{"compound": "Ca₃Mg₇Ag₂", "space_group": "R-3m", "method": "r2SCAN", "atomic volume [Å^3/atom]": 25.7}
{"compound": "Hf₂TiAl₃C₂", "space_group": "P3m1", "method": "PBEsol", "atomic volume [Å^3/atom]": 14.7}
{"compound": "C₃H₂₀N₄O₁₀", "space_group": "Fmm2", "method": "HSE06+D3(BJ)", "atomic volume [Å^3/atom]": 8.0, "observed": "volume 8.10 Å³/atom (diffraction)"}
{"compound": "ZnTe", "space_group": "P6₄22", "method": "WC", "atomic volume [Å^3/atom]": 25.0, "observed": "ZnTe (F-43m): volume 28.22 Å³/atom (diffraction)"}
{"compound": "TlTaSe3", "space_group": "Pnma", "method": "r2SCAN+rVV10", "atomic volume [Å^3/atom]": 25.7}
{"compound": "AsI₃F₆", "space_group": "P-1", "method": "r2SCAN+rVV10", "atomic volume [Å^3/atom]": 22.1, "observed": "volume 24.08 Å³/atom (diffraction)"}
{"compound": "Li3SbSe4", "space_group": "P-43m", "method": "PBEsol", "atomic volume [Å^3/atom]": 31.3}
{"compound": "CoSn", "space_group": "C2/m", "method": "r2SCAN", "atomic volume [Å^3/atom]": 16.5}
{"compound": "Sn₃GeSi₂", "space_group": "Imm2", "method": "SG4", "atomic volume [Å^3/atom]": 27.2}
{"compound": "LiSrN", "space_group": "Pnma", "method": "r2SCAN", "atomic volume [Å^3/atom]": 16.5}
{"compound": "NaSr2AcTe2Se2", "space_group": "P2/m", "method": "HSE06", "atomic volume [Å^3/atom]": 33.7}
{"compound": "Zn₆SSe₄Te", "space_group": "P3m1", "method": "Stillinger-Weber (force field)", "atomic volume [Å^3/atom]": 23.4}